Computed values

tetragonal AlGa₂Rh₃ (P4/mmm, No. 123) | DFT-HSE06 | lowest zone-centre optic mode frequency (negative when imaginary) 88.40 cm^-1
rhombohedral GeMg₃Pt₃ (R3̄m, No. 166) | PET-MAD-S 1.6 (machine-learned potential) | lowest zone-centre optic mode frequency (negative when imaginary) 10.67 cm^-1
tetragonal CuInPt₂ (P4/mmm, No. 123) | DFT-r2SCAN | lowest zone-centre optic mode frequency (negative when imaginary) 95.60 cm^-1
triclinic Cd₅MgS₄Te₂ (P1, No. 1) | DFT-r2SCAN | lowest zone-centre optic mode frequency (negative when imaginary) 37.01 cm^-1
rhombohedral CoO₂Pt (R3̄m, No. 166), under biaxial strain of +1.5% in the (101̄0) plane | PET-OMat-S (machine-learned potential) | lowest zone-centre optic mode frequency (negative when imaginary) 154.2 cm^-1
tetragonal Nb₃Te₂ (I4/mmm, No. 139), under biaxial strain of +2% in the (001) plane | r2SCAN+D3(BJ) | lowest zone-centre optic mode frequency (negative when imaginary) 43.63 cm^-1
orthorhombic Br₃ClGeTl₂ (Immm, No. 71) | DFT-PBEsol | lowest zone-centre optic mode frequency (negative when imaginary) -28.73 cm^-1
tetragonal Ca₄O₅Zn (I4, No. 79), +1.8% shear deformation between [001] and [110] | rigid-ion Morse (force field) | lowest zone-centre optic mode frequency (negative when imaginary) 107.9 cm^-1
rhombohedral Mo₃Nb₂ (R3̄m, No. 166), under an applied pressure of 6 GPa | DFT-PBEsol | lowest zone-centre optic mode frequency (negative when imaginary) 205.6 cm^-1
Ta2Al3Sn (Fmmm) | optB88-vdW | lowest zone-centre optic mode frequency (negative when imaginary) 24.75 cm^-1
cubic GeH₆K₂ (Fm3̄m, No. 225), at the lattice parameters of K₂SiH₆ | DFT-PBEsol | lowest zone-centre optic mode frequency (negative when imaginary) 136.8 cm^-1
Zr4InN2S (P-6m2) | DFT-PBEsol | lowest zone-centre optic mode frequency (negative when imaginary) 76.09 cm^-1 | phonon resistivity ρph perpendicular to c at room temperature 22.25 micro-ohm cm | e-ph resistivity at room temperature (I ∥ c) 67.42 micro-ohm cm | e-ph coupling constant 0.390 | conduction-electron mean free path at room temperature 6.486 nm
HfW2C2 (Immm) | DFT-PBEsol | lowest zone-centre optic mode frequency (negative when imaginary) 135.8 cm^-1
gamma-TeO2 (P212121), +1.5% shear strain between [010] and [001] | DFT-r2SCAN | lowest zone-centre optic mode frequency (negative when imaginary) 53.79 cm^-1 | ε∞ (isotropic average) 4.566 | long-wavelength refractive index n∞ averaged over polarisation directions 2.137 [experiment: unstrained TeO2 (alpha, tetragonal paratellurite, P41212): electronic permittivity = 5.38 (single crystal, along c, 300 K, FT-IR reflectance); unstrained TeO2 (phase not stated): refractive index = 2.26 (single crystal, at 630 nm, anomalous Bragg diffraction geometry)]
1T-tantalum disulphide, uniaxially strained by +1.2% along [112̄0] | HSE06+D3(BJ) | lowest zone-centre optic mode frequency (negative when imaginary) 236.3 cm^-1
tetragonal AlLaZn₃ (I4mm, No. 107) | MACE-MPA-0 (machine-learned potential) | lowest zone-centre optic mode frequency (negative when imaginary) 48.32 cm^-1
cubic Au₃Te₄V (P4̄3m, No. 215) | DFT-r2SCAN | lowest zone-centre optic mode frequency (negative when imaginary) 33.30 cm^-1
tetragonal AlBe₂CuS₄ (I4̄2m, No. 121) | PET-MAD-S 1.6 (machine-learned potential) | lowest zone-centre optic mode frequency (negative when imaginary) 118.5 cm^-1
tetragonal BaNi₂P₂ (I4/mmm, No. 139) | AM05 | lowest zone-centre optic mode frequency (negative when imaginary) 107.0 cm^-1
LiIn2SbTe2 (I-4m2), -0.75% biaxial strain in the (110) plane | DFT-r2SCAN | lowest zone-centre optic mode frequency (negative when imaginary) 39.09 cm^-1
gamma-CuTi, +3% shear deformation between [100] and [001] | PET-OMAD-S (machine-learned potential) | lowest zone-centre optic mode frequency (negative when imaginary) 170.2 cm^-1
NiAs-type niobium(II) sulfide (P6₃/mmc, No. 194), under biaxial strain of +3% in the (101̄0) plane | DFT (LDA) | lowest zone-centre optic mode frequency (negative when imaginary) 124.1 cm^-1
cubic InLiPtTi (F4̄3m, No. 216) | PET-OMat-S (machine-learned potential) | lowest zone-centre optic mode frequency (negative when imaginary) 152.6 cm^-1 | Tr(κL)/3 at room temperature 7.032 W/mK | isotopically pure lattice thermal conductivity κ_pure at room temperature, averaged over x, y and z 7.094 W/mK
rhombohedral CoHf₂V₃ (R3̄m, No. 166), uniaxially strained by +2% along [112̄0] | DFT-HSE06 | lowest zone-centre optic mode frequency (negative when imaginary) 20.98 cm^-1
tetragonal Co₅MnSb (P4/mmm, No. 123) | MACE-MPA-0 (machine-learned potential) | lowest zone-centre optic mode frequency (negative when imaginary) 91.06 cm^-1
tetragonal AlNbO₄ (aluminum orthoniobate) (I4₁md, No. 109), +2.25% shear deformation between [001] and [100] | DFT-PBEsol | lowest zone-centre optic mode frequency (negative when imaginary) 66.28 cm^-1
tetragonal CoMoNb₂ (P4/mmm, No. 123), uniaxially strained by +3.6% along [001] | SevenNet-l3i5 (machine-learned potential) | lowest zone-centre optic mode frequency (negative when imaginary) -50.11 cm^-1
rhombohedral PbSe₂Sr (R3̄m, No. 166) | DFT-PBEsol | lowest zone-centre optic mode frequency (negative when imaginary) 56.58 cm^-1 | Tr(κL)/3 at room temperature 1.862 W/mK | in-plane (⊥ c) lattice thermal conductivity at room temperature 1.847 W/mK | c-axis phonon thermal conductivity κph at room temperature 1.892 W/mK | isotopically pure lattice thermal conductivity κ_pure at room temperature, averaged over x, y and z 1.873 W/mK
baddeleyite-type hafnium(IV) oxide, under an applied pressure of 4 GPa | DFT-r2SCAN | lowest zone-centre optic mode frequency (negative when imaginary) 132.5 cm^-1 | Tr(κL)/3 at room temperature 14.78 W/mK | isotopically pure lattice thermal conductivity κ_pure at room temperature, averaged over x, y and z 14.84 W/mK [experiment: HfO2 (monoclinic, P21/c) at ambient pressure: thermal conductivity = 1.67 W/(m K) (311 K)]
rhombohedral As₂Ga₃InP₂ (R3m, No. 160), +3.38% shear deformation between [0001] and [11̄00] | DFT-PBEsol | lowest zone-centre optic mode frequency (negative when imaginary) 39.57 cm^-1
orthorhombic Ca₂Ga₄Sr (Immm, No. 71), under biaxial strain of +3.6% in the (001) plane | PET-OMAD-S (machine-learned potential) | lowest zone-centre optic mode frequency (negative when imaginary) 62.39 cm^-1
Au5SiP (P4/mmm) | MACE-MPA-0 (machine-learned potential) | lowest zone-centre optic mode frequency (negative when imaginary) -111.5 cm^-1